Calculations on As1 Cu1 O4 Tl2 [P2₁/c, No. 14] with r²SCAN yield an average net Bader charge per Tl atom of 0.74 e, an average net Bader charge per Cu atom of 0.67 e, an average net Bader charge per As atom of 2.75 e and an average net Bader charge per O atom of -1.22 e. Calculations on Zr₃Pt₄Sb₄ (zirconium platinum antimonide) [I-42m, No. 121] (temp. 300 K) with r²SCAN yield an a-axis phonon thermal conductivity κph of 8.1 W/m-K, a κL,b of 8.1 W/m-K and a κph ∥ c of 7.6 W/m-K. With GGA-PBEsol, we obtain for Pb3 S2 Sn2 Te3 [Cm, No. 8] a G_VRH of 29.12 GPa, a polycrystalline Young's modulus (Hill) of 73.20 GPa, a Poisson's ratio νH in the Hill approximation of 0.257, a polycrystalline longitudinal elastic wave velocity vl of 3.461 km/s, a polycrystalline transverse sound velocity of 1.979 km/s and an elastic-constant Debye temperature TD of 212.7 K. With HSE, we obtain for Mg₃WN₄ (magnesium tungsten nitride) [Pmn2₁, No. 31] (wavelength: 589) a HSE06 refractive index at 589 nm of 2.23 and a birefringence at 589 nm from the HSE06 band structure of 0.032. With HSE, we obtain for LaPt₃B (lanthanum platinum boride) [Pm-3m, No. 221] an E_f of -0.79 eV atom⁻¹. Calculations on Ge3 Si7 Sn2 [Cm, No. 8] with mTASK yield a calculated largest gap near EF of 0.912 eV and a calculated highest occupied to lowest unoccupied eigenvalue gap of 0.912 eV. With r²SCAN, we obtain for Ce₂Np₂N₇ (cerium neptunium nitride) [Fd-3m, No. 227] an E_hull of 11 meV/atom, a cohesive energy (E_coh) of 5.96 eV atom⁻¹, a crystallographic density Dx of 9.21 g/cm3 and a formation energy E_f calculated with spin–orbit coupling (SOC) of -1.455 eV atom⁻¹. Calculations on the Zr-Cu-Al compound Zr₂CuAl [P4/mmm, No. 123] with SevenNet-l3i5 (machine-learned potential) yield a minimum optical phonon frequency ω_min at the Γ point (imaginary modes negative) of 111.6 1/cm. With r²SCAN+U, we obtain for C8H8N2Na2O14U [P-1] a modulus of elasticity in shear of 14.6 GPa, a Young's modulus of elasticity of 37.4 GPa, a Poisson's ratio ν of 0.28, a crystallographic density Dx of 2.91 g/cm3, a bulk modulus of elasticity of 23.0 GPa and a universal elastic anisotropy index of 3.6. Calculations on BeHg2ZnTe4 [Pmm2] with r²SCAN0 yield a calculated minimum direct band gap of 2.130 eV. Calculations on Ba₄AuO (barium gold oxide) [P2₁/m, No. 11] with r²SCAN yield a 11 component of the elastic stiffness tensor in Voigt notation of 22.8 GPa, a 12 component of the elastic stiffness tensor in Voigt notation of 13.2 GPa, a 13 component of the elastic stiffness tensor in Voigt notation of 13.6 GPa, a 22 component of the elastic stiffness tensor in Voigt notation of 24.7 GPa, a 23 component of the elastic stiffness tensor in Voigt notation of 8.8 GPa and a 33 component of the elastic stiffness tensor in Voigt notation of 19.6 GPa. Calculations on Ca₂Rh₃Si (calcium rhodium silicide) [P6₃/mmc, No. 194] with r²SCAN yield a number of 4d electrons per rhodium atom in filled states of 8.6, an EF-referenced center of mass of the occupied Rh 4d partial DOS of -2.22 eV, a number of 3p electrons per silicon atom in filled states of 2.8 and an EF-referenced center of mass of the occupied Si 3p partial DOS of -3.83 eV. Calculations on CaSc₂ZrO₆ (calcium scandium zirconium oxide) [R-3, No. 148] with GGA-PBEsol yield a hole effective mass mh* harmonically averaged over directions of 2.902 m_e, a G_VRH of 73.22 GPa, a polycrystalline Young's modulus (Hill) of 187.0 GPa, an elastic constant C11 of 262.2 GPa and an elastic constant C12 of 104.3 GPa. With TASK, we obtain for tetragonal GeO₂ (ε = +1.6% along [001], all other strain components zero) a calculated minimum direct band gap of 2.815 eV. Experimentally, unstrained GeO2 (rutile, P42/mnm) has a band gap of 4.68 eV (10 K, optical absorption). Calculations on Ga2 Ge1 Na2 S6 [Fdd2, No. 43] (with r2SCAN cell and atomic positions) with mBJ yield a calculated band gap of 3.96 eV. Experimentally, Ga2 Ge1 Na2 S6 (Fdd2) has a band gap of 3.29 eV (orthorhombic). With r²SCAN+U, we obtain for CrV₃O₉ (chromium vanadium oxide) [C2/c, No. 15] a net magnetization of 0.00 μB/atom. Calculations on Ga₄V₂O₉ (gallium vanadium oxide) [P-3c1, No. 165] with r²SCAN+U yield an in-plane electron effective mass m*ab of 3.2 m_e and an electron effective mass along c of 2.3 m_e. Calculations on Ga₇AlSb₈ (gallium aluminum antimonide) [F-43m, No. 216] with r²SCAN yield a temperature coefficient of the conduction band edge at 300 K (fixed lattice) of -0.08 meV/K, a fixed-lattice zero-point renormalisation of the conduction band edge of -7 meV and an electron–phonon renormalisation of the conduction band minimum at 300 K with fixed lattice parameters of -26 meV. With HSE, we obtain for Rb3LuSi2O7 [P63/mmc] a calculated band gap of 5.38 eV. With r²SCAN, we obtain for SrMg2ZnSi [I4mm] an EFG tensor eigenvalue Vzz for Si of 1.06 ×10²¹ V/m² and a silicon electric field gradient (EFG) asymmetry parameter of 0.00. Calculations on As5 Ca1 Ge2 Ni9 Rh3 [Pm, No. 6] with r²SCAN yield an E_f of -0.46 eV atom⁻¹. Calculations on TiSTe [R-3m] with HSE06+D3(BJ) yield a minimum optical phonon frequency ω_min at the Γ point (imaginary modes negative) of 33.60 1/cm. With r²SCAN, we obtain for AgCl (silver chloride) [P6₃/mmc, No. 194] a net magnetization of 0.00 μB/atom. Calculations on H1 Mg2 P1 [R-3m, No. 166] with r²SCAN (remark: doubtful) yield a hole effective mass mh* harmonically averaged over directions of 0.483 m_e.